Calculated properties

HSE06 predicts that alpha-calcium difluoride has a theoretical VBM–CBM gap of 9.45 eV. Measurements on CaF2 (Fm-3m) find a band gap of 12.0 eV. r²SCAN predicts that PtGa2Al in Cmcm has a theoretical VBM–CBM gap of 0.00 eV. HSE06 predicts that Mg<sub>3</sub>Ir<sub>2</sub>RhGa<sub>3</sub> in P-62m has a theoretical VBM–CBM gap of 0.00 eV. r²SCAN predicts that Ga<sub>3</sub>P<sub>2</sub>As in I-4m2 (-3% biaxial strain in (001), no Poisson relaxation) has a theoretical VBM–CBM gap of 1.49 eV. HISS predicts that NbMoS4 in R3m (+1.5% shear strain between [11-20] and [1-100]) has a theoretical VBM–CBM gap of 0.00 eV. HSE06 gives Al5Sb2As3 in Cm a theoretical VBM–CBM gap of 1.59 eV. HSE06 predicts that the (11-20) facet of AuSnAs in P3m1 (film 7.8 angstroms in thickness) has a theoretical VBM–CBM gap of 0.00 eV. HSE06 predicts that SrPbZn2O2S2 in P3m1 has a theoretical VBM–CBM gap of 3.32 eV.